Simulation summary

## Sc₃Ge₆SbTe₁₂ (P1̄)
r²SCAN+rVV10 results
mean atomic volume: 28.9 Å³/atom

## C40 titanium disilicide (P6₂22)
WC results
mean atomic volume: 14.0 Å³/atom
observed: TiSi2 (Fddd): volume = 14.14 Å³/atom (diffraction)

## HfTaC₂ (R3̄m)
r2SCAN results
remark: metallic, and in good metals electrons carry most of the heat
carrier thermal conductivity at room temperature according to the Wiedemann–Franz law: 44 W/(m·K)
B/G: 1.33
longitudinal wave velocity: 6.58 km s⁻¹
transverse sound velocity: 4.03 km s⁻¹
mean sound velocity v_m: 4.45 km s⁻¹
Debye temperature (Θ_D): 583 K
minimum lattice thermal conductivity: 1.6 W/(m·K)

## Ba₄FeTaO₈ (Cmmm)
r²SCAN+U results
first moment of the normalized barium partial phonon density of states: 109 cm^-1
first moment of the normalized iron partial phonon density of states: 229 cm^-1
first moment of the normalized tantalum partial phonon density of states: 181 cm^-1
first moment of the normalized oxygen partial phonon density of states: 361 cm^-1

## VPt₂S₂Se₄ (P3m1), antiferromagnetic order between adjacent (0001) planes
rev-vdW-DF2 results
near-Fermi-level density of states (DOS, window half-width ≈ 0.4 eV): 0.395 states/eV per atom
largest single-site spin moment (m_max): 1.348 Bohr magnetons
energy relative to the ferromagnetically initialized configuration: -0.26 meV per V atom

## Ru₂CoSn (F4̄3m)
PBEsol+DMFT results
long-time d-shell moment in the paramagnet (maximum over sites): 1.196 Bohr magnetons
max. d-shell μ_inst: 1.683 Bohr magnetons
mass enhancement m*/m: 3.091

## manganese phosphorus trisulfide (MnPS₃) (C2/m), temp. 300 K
r²SCAN+rVV10 results
median phonon group velocity (heat-carrying modes, κ_max direction): 3.0 km s⁻¹
median lifetime of heat-carrying phonons along the direction of highest thermal conductivity: 14 ps

## CrMnCuAu (I-4m2)
r2SCAN results
average Bader volume per Cr atom: 11.9 Å^3
average Bader volume per Mn atom: 12.1 Å^3
average Bader volume per Cu atom: 13.3 Å^3
average Bader volume per Au atom: 20.9 Å^3

## Sc₃Ag₄(101) slab (I4/mmm), Sc termination above Ag and Sc
r2SCAN results
electron work function: 3.31 eV

## AgCu₄F₇ (Imm2)
r2SCAN results
vibrational free energy at 50 K: 41 meV atom⁻¹
vibrational free energy at 100 K: 37 meV atom⁻¹
vibrational free energy at 200 K: 19 meV atom⁻¹
vibrational free energy at 298 K: -8 meV atom⁻¹
vibrational free energy at 600 K: -133 meV atom⁻¹
vibrational free energy at 1000 K: -356 meV atom⁻¹

## B₂PAs (R3m)
PBEsol results
mean atomic volume: 12.6 Å³/atom

## orthorhombic LuFeO3 (Pnma), (100) surface, 5.5 Å film
HSE06 results
net magnetization: 1.00 μB per atom